Simulation summary

Compound & Symmetry & System & Theory & Result & experimental value \\
\hline
Tl3AsO4 & P-3 & - & r2SCAN+rVV10 & magnetic moment per atom 0.00 Bohr magnetons per atom & - \\
Cr1 Mg1 Mn1 O4 & C2/c, monoclinic & - & r2SCAN+U & heat of formation -2.47 eV per atom & - \\
Ba1 O1 & P4/nmm, tetragonal & - & DFT (LDA) & calculated smallest direct gap 3.431 eV & Ba1 O1 (NaCl type, Fm-3m): smallest direct gap = 3.98 eV (single crystal, 2 K, direct gap at X point) \\
Ca7 Mg5 O24 Te4 & P2, monoclinic & - & DFT-r2SCAN & magnetic moment per atom 0.00 Bohr magnetons per atom & - \\
As4 Hg3 In3 Se2 & P-4m2, tetragonal & - & DFT-PBE & volume per atom 29.9 Å^3/atom & - \\
diamond cubic Si & Fd-3m, cubic & external pressure of 2 GPa & SCC-DFTB (tight binding) & volume per atom 19.9 Å^3/atom & Si (Fd-3m) at ambient pressure: volume = 20.02 Å³/atom (298 K, diffraction) \\
LiBaBr3 & Pm-3m & - & r2SCAN+rVV10 & crystal density 4.72 g/cm^3; cohesive energy per atom 3.80 eV per atom & - \\
antifluorite Rb2Se & - & - & DFT-r2SCAN & average electron effective mass 0.33 m_e & - \\